Q: What does r2SCAN+U give for trigonal FeGeIrO6 in P-31c?
A: The atomic volume is 10.2 A^3/atom.

Task: estimate the r2SCAN meta-GGA result for rhombohedral LaRbO2 in R-3m.
Answer: atomic volume 19.8 A^3/atom
In experiments on it, the volume is 19.82 Å³/atom (diffraction).

Q: What does DFT (PBEsol) give for monoclinic GaIn8Ag3 in C2?
A: The atomic volume is 22.8 A^3/atom.

Q: What does r2SCAN meta-GGA give for Sr2Cu4Zn3Ga in P-4m2?
A: The atomic volume is 18.7 A^3/atom.

Task: estimate the DFT (PBEsol) result for trigonal Al2LaSi2 in P-3m1.
Answer: atomic volume 21.3 A^3/atom

Task: estimate the r2SCAN meta-GGA result for tetragonal AuPt4Ba2As3 in P-4m2.
Answer: atomic volume 21.4 A^3/atom

Q: What does r2SCAN meta-GGA give for Cs3RbSn4Bi2Sb2 in Cm (1 + 1 superlattice)?
A: The atomic volume is 42.3 A^3/atom.

Task: estimate the r2SCAN+rVV10 result for orthorhombic La2SeS2 in Immm.
Answer: atomic volume 33.0 A^3/atom

Task: estimate the SevenNet-0 (machine-learned potential) result for orthorhombic Ga2In2AsSb3 in Pmm2 ((100)-plane biaxial strain: -1%).
Answer: atomic volume 31.2 A^3/atom

Task: estimate the SevenNet-l3i5 (machine-learned potential) result for Co2NiGe2 in R3m (+1.6% uniaxial strain along [11-20]).
Answer: atomic volume 12.1 A^3/atom

Q: What does SevenNet-0 (machine-learned potential) give for TaTiNb4Si4 in P4/m (+1% biaxial strain in the (001) plane)?
A: The atomic volume is 16.1 A^3/atom.

Task: estimate the r2SCAN meta-GGA result for MnMoN in P4/nmm.
Answer: atomic volume 11.2 A^3/atom